Ba2LaScO5 (Ima2) / r²SCAN / formation energy -3.33 eV/atom
Ga5P2As3 (Imm2) / MACE-MPA-0 (machine-learned potential) / elastic Debye temperature 340.2 K
ScPt2Al (Fm-3m), (111) surface / r²SCAN / work function 4.62 eV
delafossite silver indium oxide (R-3m, rhombohedral) / PBEsol / calculated smallest direct gap 0.999 eV [experiment: smallest direct gap 3.0 eV (3-layer polytype, powder, diffuse reflectance)]